Cs2O2 (cesium peroxide) (space group Immm); HSE06; calculated E_gap 3.1 eV
Al3Co2 (space group I4/mmm), external pressure of 4.5 GPa; PBEsol+DMFT; calculated E_gap 0.0 eV
V2SiN2S2 (space group P-6m2); HSE06; calculated E_gap 0.0 eV
SrPbF6 (strontium hexafluoroplumbate) (space group R-3); DD-PBE0; calculated E_gap 7.3 eV
CaTeO4 (calcium tellurate) (space group P2/c); GW (G0W0@HSE06); calculated E_gap 5.1 eV
KSbS2 (space group C2/c); r²SCAN+rVV10; calculated E_gap 1.8 eV [lab value: band gap 1.67 eV (polycrystal, 300 K, database entry flagged as not calculated)]
Sr2InTeSe5 (space group Cmc21); HSE06; calculated E_gap 0.0 eV
CoS (space group I4/m); vdW-DF3-opt2; calculated E_gap 0.0 eV
Fe2Hf (space group Fd-3m), spin-parallel state; LDA; calculated E_gap 0.0 eV
TaLaPO (space group P4/nmm); LDA; calculated E_gap 0.0 eV
Y2VBiO8 (space group I-4m2); LDA; calculated E_gap 1.8 eV
Pd4ZrHf3Ge4 (space group Cm), under uniaxial strain of +1% in the [100] direction, other dimensions fixed; HSE06; calculated E_gap 0.0 eV